Simulation summary

Formula; Symmetry; System; Functional; Remark; Maximum zone-center phonon frequency (no LO-TO splitting) [cm⁻¹]; lab value
Y2SeO5; Aem2, No. 39; -; r²SCAN+D3(BJ); without LO-TO splitting; 833; -
γ-indium(III) selenide; -; -; r²SCAN+rVV10; without LO-TO splitting; 229; In2Se3 (3-layer polytype, R3m): highest zone-centre phonon = 247.5 cm⁻¹ (powder, Raman)
BaCaNi intermetallic; P2_1/m, No. 11; under uniaxial strain of +2% in the [100] direction; r²SCAN; without LO-TO splitting; 180; -
chalcopyrite silver gallium selenide; -; -; r²SCAN; without LO-TO splitting; 240; highest zone-centre phonon = 254.8 cm⁻¹ (Raman scattering)
silver magnesium fluoride Ag2MgF8; P2_1/c, No. 14; -; r²SCAN; without LO-TO splitting; 642; -
Ba2AsF7; C2/c, No. 15; -; r²SCAN; without LO-TO splitting; 570; -
ScAgCuIn intermetallic; F-43m, No. 216; -; SevenNet-l3i5 (machine-learned potential); without LO-TO splitting; 173; -
indium telluride In2Te; P-3m1, No. 164; -; HSEsol+SOC; without LO-TO splitting; 118; -
Hg5S2Se2Te; I-4m2, No. 119; -; GGA-PBEsol; without LO-TO splitting; 243; -
β-potassium borohydride; -; -; r²SCAN; without LO-TO splitting; 2403; KBH4 (rock salt type, face-centred cubic, Fm-3m): highest zone-centre phonon = 2305 cm⁻¹ (powder, Raman spectroscopy)
tantalum arsenide; I4_1md, No. 109; applied [001]–[110] shear of +3%; LDA; without LO-TO splitting; 266; unstrained TaAs (non-centrosymmetric body-centred tetragonal, I41md): highest zone-centre phonon = 260.9 cm⁻¹ (single crystal, 300 K, polarized Raman scattering)
silver magnesium gallium oxide AgMg2GaO4; I-42m, No. 121; -; SevenNet-0 (machine-learned potential); without LO-TO splitting; 605; -
RbLiHgF6; P312; -; WC; without LO-TO splitting; 431; -
CoAu3Sn4 intermetallic; P-3m1, No. 164; -; HSE; without LO-TO splitting; 237; -
Zr2AgAl intermetallic; P4/mmm, No. 123; under uniaxial strain of +0.5% in the [110] direction; PET-OMAD-S (machine-learned potential); without LO-TO splitting; 315; -
Fe4IrIn5; P4/mmm; -; SevenNet-l3i5 (machine-learned potential); "doubtful: it relaxed to a cell whose proportions differ from the given one's by over 8%; without LO-TO splitting"; 211; -
Si; C2/m; -; Tersoff (force field); without LO-TO splitting; 552; Si (diamond cubic, Fd-3m): highest zone-centre phonon = 520 cm⁻¹ (single crystal, micro-Raman)
RuRh3Al4 intermetallic; P4/mmm, No. 123; -; GGA-PBEsol; without LO-TO splitting; 414; -
scandium lead tin oxide Sc2PbSnO6; R3, No. 146; (0001) in-plane biaxial strain of +3%; SevenNet-l3i5 (machine-learned potential); without LO-TO splitting; 589; -
La4AuAg2Ga intermetallic; R-3m, No. 166; -; SevenNet-l3i5 (machine-learned potential); without LO-TO splitting; 94; -
ordered Mg0.25Hg0.75Te; I-42m, No. 121; -; r²SCAN+rVV10; without LO-TO splitting; 251; -
AuAsSe; Cm, No. 8; -; r²SCAN+rVV10; without LO-TO splitting; 225; -
LaYCo2Ge2Si4; Amm2, No. 38; -; GGA-PBEsol; without LO-TO splitting; 415; -
rock-salt potassium chloride; Fm-3m, No. 225; -; HSEsol; without LO-TO splitting; 141; highest zone-centre phonon = 145.4 cm⁻¹